First-principles data

At the DFT (PBEsol) level, YPd2Ga (Fm-3m) shows a computed electronic band gap of 0.0 eV.
At the r2SCAN+U level, Na3PuO4 (Cmmm) shows an average volume per atom of 13 Å^3/atom. Experimentally, Na3PuO4 (Fmmm) has a volume of 13.32 Å³/atom (298 K, diffraction).
According to DFT (r2SCAN), Mn5Si (Cmmm) has a saturation magnetization of 0.31 T and a spin polarization of the density of states at the Fermi level of -9 %.
At the DFT (r2SCAN) level, HfNiAl (P-62m) shows an incompressibility of 158 GPa.
At the DFT (r2SCAN) level, Fe substituting for Co (next to 8 Co and 4 Ir) in Ir3Co5 (I4/mmm) (1 in 20) shows a D(E) averaged from about 0.4 eV below to about 0.4 eV above EF of 1.014 states/eV per atom, a spin polarization around the Fermi energy of -38.73 %, a net spin magnetic moment per cell of 50.07 μ_B and a largest on-site spin moment of 3.190 μ_B.
At the DFT (PBEsol) level, Cs2CdH4 (I4/mmm) shows a lowest zone-center optical phonon frequency (negative if imaginary) of 37.94 1/cm, a mean high-frequency relative permittivity of 4.880, a direction-averaged n(0) of 2.209 and a Δn (ne − no) of -0.231.
At the DFT (r2SCAN) level, SrPd2Al9 (I41/amd) shows an absorptive part of the interband relative permittivity at 3 eV of 16 and an absorptive part of the interband relative permittivity at 5 eV of 5.5.
At the DFT (r2SCAN) level, BaZn2 (C2/c) shows an electron–phonon coupling constant λ of 0.74, a percentage of the electron-phonon coupling constant λ from the three lowest branches of 50 %, a Tc of 2.0 K, a superconducting Tc from anisotropic theory of 2.0 K, a McMillan Tc of 2.2 K and a Tc (Allen-Dynes) of 2.3 K.